Calculated properties

Experiment gives Bi2DyO4Cl (P4/mmm) a volume of 16.52 Å³/atom (diffraction). At the DFT (r2SCAN) level, Bi2DyO4Cl (P4/mmm, tetragonal) shows a mean atomic volume of 16.7 Å³/atom.
At the DFT-PBEsol level, Al2In3AsSb4 (C2, monoclinic) shows a mean atomic volume of 30.8 Å³/atom.
At the DFT-PBEsol level, Hf3B4 (Immm, orthorhombic) (at 15 GPa) shows a mean atomic volume of 10.7 Å³/atom.
According to DFT (r2SCAN), Cu4Pt3Ta3 (P3m1, trigonal) has a mean atomic volume of 15.0 Å³/atom.